DFT results

crystal, symmetry, case, functional, remark, electron effective mass [m0], measured
HfNiGe, F-43m, -, GGA-PBEsol, -, 0.60, -
KNa2CuO2, I4mm, at 12 GPa, GGA-PBEsol, doubtful, 0.90, -
chalcopyrite silver gallium telluride, -, -, LAK, -, 0.09, -
ZnTe (zinc telluride), -, -, PBE+SOC, -, 0.08, electron mass = 0.13 m_e
ScInN2, P-4m2, -, r²SCAN, -, 0.28, -
Rb4V2O7, P-3m1, -, r²SCAN, -, 6.07, -
zinc-blende SiGe, F-43m, at 2 GPa, GFN1-xTB (tight binding), doubtful: the gap is so narrow that the bands may be inverted, 0.30, -
half-Heusler TiNiGe, F-43m, at 3 GPa, LDA, -, 0.86, -
GeSiC2, P-6m2, -3% uniaxial strain along [1-100], PBE+D3(BJ), -, 0.45, -
α-lithium oxide, -, -, r²SCAN, -, 0.51, -
TiPdSn, F-43m, on the lattice of HfPdSn, LDA, -, 0.93, -
MgAl2Ge2O8, Cmce, -, r²SCAN, -, 0.38, -